Crystal	Space group	System	Theory	Remark	Computed E<sub>g</sub> [eV]	experiment
TaZr<sub>3</sub>O<sub>3</sub>NS<sub>4</sub>	P2<sub>1</sub>, no. 4	-	HSE06	-	3.08	-
rhombohedral antimony triiodide	-	-	HSE06	-	2.61	band gap 2.1 eV (single crystal, 295 K, optical absorption)
SrCaCo4GaB3	C2	-	r2SCAN	-	0.00	-
Ge5Te4S	Imm2	-	r²SCAN+rVV10	-	0.32	-
VRbBr<sub>6</sub>	C2/m, no. 12	same cell size and shape as RbVCl<sub>6</sub>	PBEsol+DMFT	-	0.00	-
Tl<sub>2</sub>TeBr<sub>2</sub>Cl<sub>4</sub>	I4/m, no. 87	-	r²SCAN+rVV10	-	2.43	-
NbAmCa<sub>2</sub>O<sub>6</sub>	Pc, no. 7	-	HSE06	-	3.19	-
half-Heusler BiPdTm	-	-	r2SCAN	4f levels left out	0.00	-
GaSrF<sub>5</sub>	Immm, no. 71	-	vdW-DF-cx	-	5.76	-
K4BaH6	Cmcm	-	HSE06	-	3.87	-
PtMg<sub>2</sub>SrSi	I4mm, no. 107	-	r2SCAN	-	0.00	-
In<sub>5</sub>Co<sub>2</sub>Sc<sub>4</sub>	P2/m, no. 10	-	r2SCAN	-	0.00	-